Within r²SCAN, CoMnGe in P3m1 is found to have a maximum spin moment within an atomic sphere of 3.54 μ_B and an energy of the lowest competing magnetic order relative to the lowest altermagnetic order of -59 meV per magnetic atom. In experiments on CoMnGe (hexagonal Ni2In-type, P63/mmc), the ordered moment is 2.4 μB (for Mn, NMR). Within r2SCAN+U, K3AgCu2F9 in P-1 is found to have a maximum spin moment within an atomic sphere of 0.80 μ_B. Within r²SCAN, MnAg$_2$GeS$_4$ in Pna2$_1$ is found to have a maximum spin moment within an atomic sphere of 4.17 μ_B, an average spin splitting within 1 eV below the valence band maximum of 0.016 eV, a mean spin-splitting energy over the first 1 eV of the unoccupied bands of 0.012 eV and an energy of the lowest competing magnetic order relative to the lowest altermagnetic order of -1.0 meV per magnetic atom. Within r²SCAN, LiYbC$_2$O$_6$ in C2/c is found to have a maximum spin moment within an atomic sphere of 0.88 μ_B. Within r²SCAN, Rh$_3$VTi$_4$ in P4/mmm is found to have a maximum spin moment within an atomic sphere of 1.31 μ_B. Within r2SCAN+rVV10, ReKOBr$_4$ in C2/m is found to have a maximum spin moment within an atomic sphere of 0.78 μ_B. FeMnSc in Imma was studied in r²SCAN, where its maximum spin moment within an atomic sphere equals 3.19 μ_B and its energy of the lowest competing magnetic order relative to the lowest altermagnetic order equals -62 meV per magnetic atom. Within r2SCAN+rVV10, CrAuSrTe$_3$ in P2$_1$/m is found to have a maximum spin moment within an atomic sphere of 3.24 μ_B. Within r²SCAN, MnLiAs in P4/nmm is found to have a maximum spin moment within an atomic sphere of 4.03 μ_B. As measured, it has an ordered moment of 3.72 μB (for Mn, at 1.6 K, by neutron diffraction, on a powder). VInMgO$_4$ in P4$_1$22 was studied in r2SCAN+U, where its maximum spin moment within an atomic sphere equals 1.53 μ_B, its average spin splitting within 1 eV below the valence band maximum equals 0.041 eV, its mean spin-splitting energy over the first 1 eV of the unoccupied bands equals 0.035 eV and its energy of the lowest competing magnetic order relative to the lowest altermagnetic order equals 0.2 meV per magnetic atom. TiZrF$_6$ in R$\bar{3}$m was studied in r2SCAN+U, where its maximum spin moment within an atomic sphere equals 1.38 μ_B. Within r²SCAN, Np$_2$Li$_3$NaS$_6$ in C2/m is found to have a maximum spin moment within an atomic sphere of 2.85 μ_B. Al$_8$Cu$_4$Gd in I4/mmm was studied in r²SCAN, where its maximum spin moment within an atomic sphere equals 7.14 μ_B. monoclinic CrBiO$_3$ was studied in r2SCAN+U, where its maximum spin moment within an atomic sphere equals 2.42 μ_B and its energy of the lowest competing magnetic order relative to the lowest altermagnetic order equals -13 meV per magnetic atom. As measured, CrBiO3 (C2/c) has an ordered moment of 2.55 μB (for Cr, by neutron diffraction). Within r²SCAN, GaIrCrTi in F$\bar{4}$3m is found to have a maximum spin moment within an atomic sphere of 3.13 μ_B. RuCuO$_3$F in P$\bar{1}$ was studied in r2SCAN+U, where its maximum spin moment within an atomic sphere equals 1.13 μ_B.